Computed values

PBE run on Y3Al intermetallic in P6_3/mmc, No. 194 finished: ρ = 4.48 g cm⁻³, E_compound − E_competing phases = 39 meV atom⁻¹, energy of cohesion = 4.20 eV per atom, electronic density of states at the Fermi level N(E_F) = 1.20 per eV per atom
PBE run on copper scandium telluride (CuScTe2) in P6_3mc, No. 186 finished: total magnetic moment per atom = 0.00 μ_B/atom
PBEsol run on Li4I3Cl in Pm-3m, No. 221 finished: Debye temperature (elastic) = 230.5 K
r²SCAN run on KHBPO5 in Cc, No. 9 finished: ρ = 2.53 g cm⁻³, E_compound − E_competing phases = 12 meV atom⁻¹, energy of cohesion = 5.26 eV per atom
PBEsol run on half-Heusler YNiSb finished: ν_H = 0.245, longitudinal wave speed c_L in a polycrystal = 5.031 km s⁻¹, polycrystalline shear wave velocity = 2.922 km s⁻¹, Debye temperature (elastic) = 352.3 K
r²SCAN run on TeO2 in P2_1, No. 4 finished: heat of formation = -1.04 eV per atom [experiment: TeO2 (P41212): formation enthalpy = -77.69 kcal/mol, or -1.123 eV/atom (298 K)]
r²SCAN run on Ti2RuAl intermetallic in P4/mmm, No. 123, on the lattice of Ti2RuCu finished: electronic DOS in a window of about ±0.2 eV centered on the Fermi energy = 0.795 states/eV per atom, mean Fermi speed = 2.544 10⁵ m/s, G_Hill = 77.52 GPa, Young's modulus E in the Hill approximation = 206.4 GPa, C11 = 312.4 GPa, C12 = 139.6 GPa
r2SCAN+rVV10 run on BaBr2F in C2/c finished: total magnetic moment per atom = 0.00 μ_B/atom
PBEsol run on Zr2VCN2 in P-3m1, No. 164 (remark: doubtful) finished: atomic volume = 11.0 Å3/atom
r2SCAN, from the optical spectrum run on MgPd2Sn intermetallic in P6_3/mmc, No. 194 finished: conduction-electron plasma energy = 6.95 eV
MEAM (force field) run on rock salt TiN, at 2.5 GPa finished: atomic volume = 9.5 Å3/atom [experiment: TiN (Fm-3m) at ambient pressure: volume = 9.51 Å³/atom (diffraction)]
r2SCAN+U run on CsCoO2 in Cc finished: highest magnetic moment on any atom = 2.69 μ_B, saturation magnetic polarisation J_s = 0.00 T, FM stabilisation energy against the most favourable competing order = -271 meV per magnetic atom [experiment: CsCoO2 (Cmce): ordered moment = 2.628 μB (for Co, 300 K, neutron powder diffraction)]
r²SCAN run on B2 LuZn in Pm-3m finished: ρ = 9.56 g cm⁻³, E_compound − E_competing phases = -65 meV atom⁻¹, energy of cohesion = 3.26 eV per atom, electronic density of states at the Fermi level N(E_F) = 0.626 per eV per atom
r2SCAN+rVV10 run on rubidium tin bromide (RbSnBr3) in R3c, No. 161 finished: static dielectric constant = 18.1
r2SCAN+rVV10, for the best-conducting or the mean polarisation run on Na8OF3 in R-3m, No. 166 finished: energy ħω_pl of the lowest plasma resonance (highest-conductivity or mean polarisation) = 3.03 eV
PET-OMat-S (machine-learned potential) run on TaVMoC2 in R3m finished: G_Hill = 128.0 GPa, Young's modulus E in the Hill approximation = 329.0 GPa, C11 = 446.5 GPa, C12 = 134.6 GPa, C13 = 179.2 GPa, C33 = 423.7 GPa
LDA run on Ti4Al2BiSb in Pmmm, 1 + 1 superlattice finished: electronic DOS in a window of about ±0.4 eV centered on the Fermi energy = 0.798 states/eV per atom
GLLB-SC run on wurtzite ZnS, +1.6% uniaxial strain along [0001] finished: calculated direct gap E_g,dir = 3.707 eV [experiment: unstrained ZnS (2H, P63mc): band gap = 3.91 eV (2 K, gap at Gamma)]
HSE06 run on Mn3Cr2S6 in P-3m1 finished: E_g (HSE06) = 1.37 eV
r²SCAN run on europium magnesium hydride (EuMgH4) in Cmc2_1, No. 36 finished: highest magnetic moment on any atom = 6.63 μ_B, saturation magnetic polarisation J_s = 1.16 T, FM stabilisation energy against the most favourable competing order = 5 meV per magnetic atom
r2SCAN+rVV10 run on BaFeSi2O6 in I4/mmm finished: highest magnetic moment on any atom = 3.40 μ_B, saturation magnetic polarisation J_s = 0.00 T, FM stabilisation energy against the most favourable competing order = -17 meV per magnetic atom
r²SCAN run on NaB2H7 in C2, No. 5 finished: atomic volume = 8.9 Å3/atom
r2SCAN with independent particles and HSE06's gap run on TlBiSe2 in R-3m, gap: HSE06, wavelength: 589, thickness: 500 finished: IPA optical dielectric constant = 15.61
G₀W₀@r2SCAN run on Y2CBr2 in R-3m, start: r²SCAN finished: smallest direct quasiparticle gap from G0W0 on top of r2SCAN = 1.83 eV, G₀W₀/r²SCAN gap difference E_g(direct) − E_g(fundamental) = 0.01 eV
GFN1-xTB (tight binding) run on zinc blende SnSi finished: atomic volume = 27.4 Å3/atom
PBEsol run on AlB2-type TiB2 in P6/mmm finished: electronic DOS in a window of about ±0.2 eV centered on the Fermi energy = 0.126 states/eV per atom, G_Hill = 270.7 GPa, Young's modulus E in the Hill approximation = 606.1 GPa, C11 = 677.7 GPa, C12 = 70.54 GPa, C13 = 109.8 GPa [experiment: shear modulus = 249 GPa (ceramic), Young's modulus = 551 GPa (hexagonal, ceramic, hot pressed), C11 = 690 GPa (hexagonal, single crystal, 298 K), C12 = 49 GPa (by resonant ultrasound spectroscopy, on a single crystal), C13 = 98.4 GPa (single crystal, 300 K, rectangular parallelepiped resonance)]
r²SCAN run on KLuMn2Te4 in Cm finished: heat of formation = -1.03 eV per atom
the RPA on formation and cohesion (on PBEsol's orbitals) run on silver copper sulfide (AgCuS4) in P2/m, No. 10 finished: formation energy E_f at the RPA level = -0.06 eV per atom, atomisation energy per atom within the random phase approximation (RPA) = 2.83 eV per atom
r2SCAN+rVV10 run on Pt2BiTe in R-3m finished: ρ = 12.61 g cm⁻³, energy of cohesion = 4.47 eV per atom, electronic density of states at the Fermi level N(E_F) = 0.37 per eV per atom
r2SCAN+rVV10 run on ThCl4 in I41/a finished: atomic volume = 26.4 Å3/atom [experiment: ThCl4 (I41/amd): volume = 26.98 Å³/atom (diffraction)]
PBE run on Li5Cu3O6(O2)2 in C2/m, No. 12 finished: ρ = 3.65 g cm⁻³, E_compound − E_competing phases = 28 meV atom⁻¹, energy of cohesion = 3.80 eV per atom, electronic density of states at the Fermi level N(E_F) = 0.20 per eV per atom
r2SCAN+rVV10 run on NbSBr in R3m finished: atomic volume = 22.3 Å3/atom